[DFT-PBE] Gd₆NiSb₂ (P6̄2m): volume = 27.8 Å³ per atom
[DFT-PBE] SnS (P-6m2): density = 5.02 g/cm³, energy above competing phases = 177 meV/atom, cohesive energy = 3.39 eV/atom, states at Fermi level = 0.20 per eV per atom; vs expt.: SnS (Pnma): density 5.08 g/cm³ (288 to 298 K), cohesive energy 682 kJ/mol (heats of formation)
[DFT-r2SCAN] Fe₂CoBeSi₂ (I4/mmm): density = 6.75 g/cm³, energy above competing phases = 4 meV/atom, cohesive energy = 4.86 eV/atom, states at Fermi level = 0.41 per eV per atom
[vdW-DF-cx] PtSnBr₆Cl₂ (P1): density = 4.95 g/cm³, energy above competing phases = 16 meV/atom
[MACE-MPA-0 (machine-learned potential)] zincblende boron monoarsenide, +2.4% axial strain in the [001] direction: energy relative to the unstrained cell = 3.741 meV/atom, uniaxial stress, positive in tension = 3.697 GPa
[DFT-r2SCAN] Sn2PS (P4/mmm): magnetic moment = 0.00 μB per atom
[r2SCAN+rVV10] CsRb2H2(BH4) (P3m1): volume = 19.8 Å³ per atom
[MACE-MPA-0 (machine-learned potential)] 2H-carborundum (P6₃mc), (112̄0) biaxial strain, ε = +0.8%: energy relative to the unstrained cell = 2.210 meV/atom, mean in-plane stress, positive in tension = 4.131 GPa
[DFT-PBE] YFe₂B₂ (I4/mmm), compare: mixture: volume in PBE = 12.29 Å³ per atom, formation energy in PBE = -0.452 eV per atom, largest moment on an atom in PBE = 0.68 μB
[DFT-r2SCAN] Mg₂PdPt₄Zn₃ (Pmm2): magnetic moment = 0.00 μB per atom
[PBE+D3(BJ)] HfS₂ (hafnium(IV) sulfide), ultrathin sheet, 2L, θ = 180°, S atop Hf: binding energy of the two layers = 0.355 J/m²
[r2SCAN+rVV10] Zn₂SSe (P4̄m2), (001) biaxial strain, ε = -2%: energy relative to the unstrained cell = 5.312 meV/atom, mean in-plane stress, positive in tension = -1.968 GPa
[r2SCAN+rVV10] SrCu₂O₂ (I4₁/amd): density = 5.71 g/cm³, energy above competing phases = 41 meV/atom, cohesive energy = 4.73 eV/atom; vs expt.: density 5.54 g/cm³ (single crystal, X-ray density, X-ray diffraction)
[DFT-PBEsol] pyrite ferrous disulfide: Poisson's ratio (Hill average) = 0.175, longitudinal speed of sound in a polycrystal = 8.551 km/s, transverse speed of sound in a polycrystal = 5.369 km/s, elastic Debye temperature = 756.2 K; vs expt.: Poisson's ratio 0.16 (295 K, Voigt-Reuss-Hill average of measured elastic constants), longitudinal speed of sound 8.1 km/s (pyrite), transverse speed of sound 5.05 km/s (pyrite), Debye temperature 645 K (pyrite, calorimetric)
[DFT-r2SCAN] PbMn2O4 (Ama2): volume = 12.5 Å³ per atom
[PBEsol, fully quasi-harmonic] Cu₂TiGa (Fm3̄m): mean linear thermal expansion at 300 K in the full quasi-harmonic approximation by PBEsol = 14.3 10⁻⁶/K
[WC] TiTaMo₂ (Fm3̄m): density of states within about 0.2 eV of the Fermi level = 1.200 states/eV per atom, mean Fermi velocity = 4.894 10⁵ m/s
[r2SCAN+U] CaCoTc₂O₆ (R3): magnetic moment = 0.30 μB per atom
[DFT-PBEsol] fcc palladium, (001) biaxial strain, ε = +0.75%: resistivity times mean free path, ρλ (in the basal plane) = 4.011 10⁻¹⁶ Ω m², resistivity times mean free path, ρλ (along c) = 4.005 10⁻¹⁶ Ω m², energy relative to the unstrained cell = 0.672 meV/atom, mean in-plane stress, positive in tension = 0.945 GPa
[r2SCAN+U] CoMnF4 (P2): largest atomic moment = 4.26 μB, magnetisation = 0.64 T, lead of parallel spins over the best other order = -23 meV per magnetic atom
[DFT-r2SCAN] OsTe2 (Pnnm): formation energy = -0.15 eV per atom
[DFT-PBEsol] Ba3TlN (P63/mmc): density = 6.15 g/cm³, states at Fermi level = 0.88 per eV per atom
[PET-OMAD-S (machine-learned potential)] B2 RhY: volume = 19.3 Å³ per atom; vs expt.: volume 19.77 Å³/atom (diffraction)
[DFT-r2SCAN] Cs₂Au (I4/mmm): resistivity at 300 K of a square wire 8 nm wide in r2SCAN = 80.6 μΩ cm
[anisotropic Eliashberg theory in r2SCAN] CuBe₄ (P3̄m1): superconducting temperature by anisotropic Eliashberg theory in r2SCAN = 0.5 K
[DFT-r2SCAN] Li₄BaTe₃ (R3̄m): formation energy = -1.41 eV per atom
[DFT-r2SCAN] Na3Y(BO3)2 (P21/c): density = 3.15 g/cm³, energy above competing phases = -17 meV/atom, cohesive energy = 5.76 eV/atom
[DFT-PBE] CsCl-type ruthenium monoaluminide, P = 2.5 GPa: volume = 13.4 Å³ per atom; vs expt.: RuAl (Pm-3m) at ambient pressure: volume 13.39 Å³/atom (diffraction)
[GFN1-xTB (tight binding)] zinc-blende AlP (F-43m), +2% biaxial strain in the (001) plane: energy relative to the unstrained cell = 5.109 meV/atom, mean in-plane stress, positive in tension = 1.851 GPa
[DFT-PBE] Pt₆NiPdSi₈ (Pm): calculated band gap = 0.00 eV
[r2SCAN with spin-orbit coupling] NaYOsH₆ (F4̄3m): valley splitting of the valence edge in r2SCAN = 484 meV
[DFT-PBEsol] fluorite-type platinum dialuminide (Fm3̄m): density = 8.069 g/cm³, mean distance to the nearest neighbour = 2.553 Å, lattice constant a = 5.896 Å, mean distance from the Al site to its 4 nearest neighbours = 2.553 Å; vs expt.: density 7.963 g/cm³ (X-ray), a = 5.92 Å (cF12)